Within first-order quasi-harmonic phonons in HSE06 (with r2SCAN's k-mesh correction), grossite monocalcium dialuminate (CaAl4O7) is found to have a mean linear thermal expansion at 300 K by HSE06 of 2.8 10⁻⁶/K, a mean linear thermal expansion from 300 to 1000 K by HSE06 of 4.4 10⁻⁶/K, a mean Grüneisen parameter at 300 K by HSE06 of 0.45, a thermal pressure coefficient at 300 K by HSE06 of 1.00 MPa/K, a Reuss bulk modulus at 300 K by HSE06 of 118.2 GPa and a heat capacity at constant pressure at 300 K by HSE06 of 199 J/(mol K). Measurements on it find a linear thermal expansion coefficient of 5 10⁻⁶/K (273 to 1123 K), a bulk modulus of 123 GPa (single crystal, high-pressure synchrotron single-crystal X-ray diffraction) and a heat capacity of 48 cal/(mol K) (298 K).
Within r2SCAN+rVV10, glassy HfSiLaON (18.9 at.% Hf, 11.7 at.% Si, 5.8 at.% La, 50.9 at.% O and 12.7 at.% N) (remark: a learned potential made the glass) is found to have a vibrational entropy at 300 K of 2.30 k_B per atom and a zero-point energy of 77.6 meV/atom.
RuCo2Ag [P3m1] (at 9 GPa) was studied in PBEsol+DMFT, where its electronic heat capacity coefficient γ equals 57.40 mJ/(mol K²).
Within r2SCAN+rVV10, InTaS2 [P63/mmc] is found to have an energy above hull of 41 meV/atom, a cohesive energy of 5.27 eV/atom, a states at Fermi level of 0.36 per eV per atom, an unenhanced Sommerfeld coefficient of 3.40 mJ/(mol K²), a density of 7.44 g/cm³ and a formation energy with spin-orbit coupling of -0.976 eV/atom.
Sr2InRuO6 [P21/c] was studied in r²SCAN, where its isochoric heat capacity (50 K) equals 37 J/(mol K), its isochoric heat capacity (100 K) equals 97 J/(mol K), its isochoric heat capacity (200 K) equals 169 J/(mol K), its isochoric heat capacity (298 K) equals 203 J/(mol K), its isochoric heat capacity (600 K) equals 235 J/(mol K) and its isochoric heat capacity (1000 K) equals 244 J/(mol K).
glassy Ge-doped SiO2 (15 cation % Ge) was studied in r2SCAN+rVV10 (remark: a learned potential made the glass; the cells have voids), where its vibrational entropy at 300 K equals 1.76 k_B per atom and its zero-point energy equals 101 meV/atom.
ScNi5Zn7 [Imm2] was studied in r²SCAN, where its energy above hull equals 23 meV/atom, its cohesive energy equals 3.17 eV/atom, its states at Fermi level equals 0.45 per eV per atom, its unenhanced Sommerfeld coefficient equals 13.8 mJ/(mol K²) and its density equals 7.77 g/cm³.
NiSe (nickel monoselenide) [P42/mnm] was studied in r²SCAN, where its energy above hull equals 60 meV/atom, its cohesive energy equals 3.88 eV/atom, its states at Fermi level equals 0.69 per eV per atom, its unenhanced Sommerfeld coefficient equals 3.26 mJ/(mol K²) and its density equals 6.10 g/cm³. In experiments on NiSe (phase not stated), the cohesive energy is 728 kJ/mol (heats of formation) and the density is 7.2 g/cm³ (300 K).
Within r2SCAN+rVV10, amorphous Si50B31Ti19 oxide (remark: a learned potential made the glass) is found to have a vibrational entropy at 300 K of 1.78 k_B per atom and a zero-point energy of 106 meV/atom.
Within r²SCAN, Ba2YRhO6 [Fm-3m] is found to have an energy above hull of 0.0 meV/atom, a cohesive energy of 5.63 eV/atom, a states at Fermi level of 0.34 per eV per atom, an unenhanced Sommerfeld coefficient of 7.9 mJ/(mol K²) and a density of 6.45 g/cm³.
OsPdP [F-43m] was studied in PBEsol+DMFT, where its electronic heat capacity coefficient γ equals 2.664 mJ/(mol K²).
Rh2TiS4 [C2/m] was studied in r²SCAN, where its energy above hull equals 75 meV/atom, its cohesive energy equals 4.82 eV/atom, its states at Fermi level equals 0.12 per eV per atom, its unenhanced Sommerfeld coefficient equals 1.96 mJ/(mol K²) and its density equals 5.34 g/cm³.
LiAlP2S6 [C2/c] was studied in r2SCAN+rVV10, where its isochoric heat capacity (50 K) equals 36 J/(mol K), its isochoric heat capacity (100 K) equals 100 J/(mol K), its isochoric heat capacity (200 K) equals 175 J/(mol K), its isochoric heat capacity (298 K) equals 208 J/(mol K), its isochoric heat capacity (600 K) equals 237 J/(mol K) and its isochoric heat capacity (1000 K) equals 245 J/(mol K).
Within PBEsol+DMFT, the (11-20) surface of Ba2RhNi [R3m] (6.4 Å slab) is found to have an electronic heat capacity coefficient γ of 16.700 mJ/(mol K²).
Within r²SCAN, ZrPd9Ga2 [P4/mmm] is found to have an energy above hull of 23 meV/atom, a cohesive energy of 4.63 eV/atom, a states at Fermi level of 0.54 per eV per atom, an unenhanced Sommerfeld coefficient of 15.1 mJ/(mol K²) and a density of 10.87 g/cm³.
Th4GeAsSe2 [P2/m] was studied in r2SCAN+rVV10, where its energy above hull equals 0.0 meV/atom, its cohesive energy equals 6.29 eV/atom, its states at Fermi level equals 0.62 per eV per atom, its unenhanced Sommerfeld coefficient equals 11.68 mJ/(mol K²), its density equals 9.55 g/cm³ and its formation energy with spin-orbit coupling equals -1.545 eV/atom.